Simulation summary

Compound & Space group & System & Functional & Remark & Result & lab value \\
\hline
HfPt4Zn2In & P4/mmm & - & r2SCAN meta-GGA & - & mean interband ε2 from 800 to 2500 nm 22 & - \\
Ni$_{8}$B$_{3}$C & P422, No. 89 & (110) in-plane biaxial strain of -1.2% & r2SCAN meta-GGA & - & strain normal to the (110) plane 1.034 % & - \\
AuIn6Ge2 & P-62m & - & r2SCAN meta-GGA & - & colour CIELAB (L*) 92; colour CIELAB (a*) -1; colour CIELAB (b*) -1; colour CIELAB (C*) 1 & - \\
Tl$_{2}$MnCrF$_{6}$ & I4/mmm, No. 139 & - & r²SCAN+U shifted to the HSE06 gap & - & calculated onset above band gap 0.73 eV; onset of direct absorption at 10 per μm 5.51 eV; direct absorption at 589 nm 0.00 per μm; efficiency of an ideal solar cell 0.5 μm thick by direct absorption 2.2 % & - \\
C$_{4}$H$_{4}$Li$_{2}$O$_{6}$ & Cc, No. 9 & temp. 300 K & r²SCAN+rVV10 & - & cubic forces at classical thermal displacements percent of harmonic 13 & - \\
calcium ferrite-type MgAl$_{2}$O$_{4}$ & - & - & r2SCAN meta-GGA & - & calculated least direct gap 6.24 eV & - \\
LaHfNO2 & I212121 & neutral Hf vacancy, 30-atom cell & HSE06 hybrid DFT & doubtful: the moment doesn't fit the electron count, so bands are partly filled on this k-mesh & calculated widest gap near the Fermi level 2.304 eV; calculated gap between filled and empty levels 0.000 eV; net spin moment of the cell 1 μB; largest spin moment on one atom 0.737 μB & undoped LaHfNO2 (Pnma): band gap = 3.35 eV \\
Sr$_{3}$NbN$_{3}$ & Cmcm, No. 63 & - & vdW-DF2 & - & energy of formation -1.12 eV/atom & - \\
Ag$_{3}$NbF$_{8}$ & C222, No. 21 & - & HSE06 hybrid DFT & - & calculated band gap 3.01 eV & - \\
La$_{6}$P$_{2}$SBr$_{3}$ & C2/m, No. 12 & - & r²SCAN+rVV10 & - & calculated band gap 0.00 eV & - \\
TiTaWMo & Pmmm & - & HSE06 hybrid DFT & - & lowest optical phonon at the zone centre (negative if imaginary) 124.8 cm⁻¹ & - \\
LaCuO$_{2}$ & P6$_{3}$/mmc, No. 194 & - & r2SCAN meta-GGA & - & lowest optical phonon at the zone centre (negative if imaginary) 34.58 cm⁻¹; mean lattice thermal conductivity at 300 K 12.46 W/(m K); lattice thermal conductivity across the c axis at 300 K 12.10 W/(m K); lattice thermal conductivity along the c axis at 300 K 13.16 W/(m K); mean lattice thermal conductivity at 300 K with a single isotope of each element 12.50 W/(m K) & - \\
Si$_{0.38}$H$_{0.29}$C$_{0.21}$N$_{0.12}$ glass (mass density 2.510 g cm⁻³) & - & - & r²SCAN with HSE06's shift & a learned potential made the glass; this method failed a lab check: refractive index & refractive index at 633 nm 2.394 & - \\
C$_{14}$H$_{18}$Cl$_{2}$N$_{2}$S$_{2}$ & P2$_{1}$/c, No. 14 & - & r²SCAN+rVV10 shifted to the HSE06 gap & - & refractive index at 589 nm (along b) 1.66; refractive index at 589 nm (at 8° from c) 1.84; refractive index at 589 nm (nearly perpendicular to the bc plane) 1.90 & - \\
crystalline AlRu on amorphous ZrO2 with 7 O/nm² between them & - & - & r²SCAN with HSE06 band edges & a learned potential made the glass; doubtful & hole barrier 3.757 eV & - \\
PtCr$_{2}$O$_{8}$ & C2/m, No. 12 & electron transport & HSE06+SOC & - & Seebeck coefficient at 300 K (doping 1e+18 per cm³) -602 μV/K; Seebeck coefficient at 300 K (doping 1e+19 per cm³) -405 μV/K; Seebeck coefficient at 300 K (doping 1e+20 per cm³) -217 μV/K; Seebeck coefficient at 300 K (doping 1e+21 per cm³) -79 μV/K & - \\
Sc$_{2}$Hf$_{3}$Si$_{4}$ & P2$_{1}$/c, No. 14 & - & r2SCAN meta-GGA & - & nearest neighbours (Si–Si) 2.47 Å; nearest neighbours (Hf–Si) 2.64 Å; nearest neighbours (Sc–Si) 2.77 Å & - \\
Y$_{6}$CoGa$_{2}$ & P-62m, No. 189 & - & r2SCAN meta-GGA & - & plasma frequency 2.52 eV; rms Fermi velocity 2.68 ×10⁵ m/s; resistivity times mean free path 24.7 ×10⁻¹⁶ Ω m²; lowest plasma frequency 1.35 eV; highest plasma frequency 3.93 eV; resistivity times mean free path along best axis 11.5 ×10⁻¹⁶ Ω m² & - \\
Sc$_{2}$ZnGa$_{3}$ & Fmmm, No. 69 & - & r2SCAN meta-GGA & - & elastic constant (C44) 76.0 GPa; elastic constant (C55) 73.1 GPa; elastic constant (C66) 76.6 GPa & - \\
ZnSiS & P3m1, No. 156 & lattice parameters set to HgSiS values & HSE06 hybrid DFT & - & calculated smallest direct gap 1.257 eV & - \\
Na$_{2}$Sm$_{2}$PaS$_{6}$ & C2/m, No. 12 & - & r²SCAN+rVV10 & - & effective density of valence states at 300 K 7e+20 per cm³; distance to the next valence band of its spin 2.21 eV; distance to the valence top of the other spin 2.24 eV & - \\
Am$_{5}$Ru$_{2}$O$_{12}$ & C2/m, No. 12 & - & r2SCAN meta-GGA & - & net moment 1.32 μB/atom & - \\
La$_{2}$Y$_{3}$In$_{4}$ & P2$_{1}$/c, No. 14 & - & r2SCAN meta-GGA & - & nearest neighbours (In–In) 2.94 Å; nearest neighbours (Y–In) 3.13 Å; nearest neighbours (La–In) 3.33 Å & - \\
film of Cu$_{3}$Au(111) on C54-type TiSi$_{2}$(111) & - & - & r²SCAN+rVV10 & - & work of separation 2.62 J/m²; work of adhesion (at most twice the metal's surface energy) 2.62 J/m²; contact angle 53 degrees; spacing 1.50 Å & - \\